Within hybrid DFT (HSE06), CrS₈Ti₄ (No. 12) is found to have a calculated band gap Eg of 0.00 eV.

Cd₂HgMg₃Te₆ (No. 8) (under uniaxial strain of -1.5% in the [100] direction) was studied in hybrid DFT (HSE06), where its calculated band gap Eg equals 1.78 eV.

the (100) CoCu₅Ni₄ surface (No. 12) (d_slab = 18.6 Å) was studied in DFT (r2SCAN), where its calculated band gap Eg equals 0.00 eV.

AgCu₇ (No. 187) was studied in OFR2, where its calculated band gap Eg equals 0.00 eV.

Br₆Pb₂Sr (No. 166) was studied in r²SCAN+rVV10, where its calculated band gap Eg equals 2.83 eV.

Within hybrid DFT (HSE06), Ba2Sr2Fe4O11 (Cmmm) is found to have a calculated band gap Eg of 0.00 eV.

K₂O₂Zn (No. 72) was studied in hybrid DFT (HSE06), where its calculated band gap Eg equals 3.71 eV.

Cl₈Li₂RbRu (No. 2) was studied in hybrid DFT (HSE06), where its calculated band gap Eg equals 0.89 eV.

Within N12, Al₂Ru (No. 139) is found to have a calculated band gap Eg of 0.00 eV. Measurements on Al2Ru (Fddd) find a band gap of 0.3 eV (polycrystal, 95% dense, Arrhenius fit of resistivity above 500 K).

HLi₂PS₄ (No. 1) (ε = -3% along [100], all other strain components zero) was studied in DFT-PBEsol (remark: doubtful: two programs disagree under PBEsol), where its calculated band gap Eg equals 2.63 eV.

Se₅Zr₃ (No. 4) was studied in r²SCAN+rVV10, where its calculated band gap Eg equals 0.00 eV.

Within GW (G₀W₀@r²SCAN), 2H-S₂Sn is found to have a calculated band gap Eg of 2.59 eV. As measured, S2Sn (P-3m1) has a band gap of 2.22 eV (CdI2 type, single crystal, 300 K, indirect, allowed transitions, optical absorption).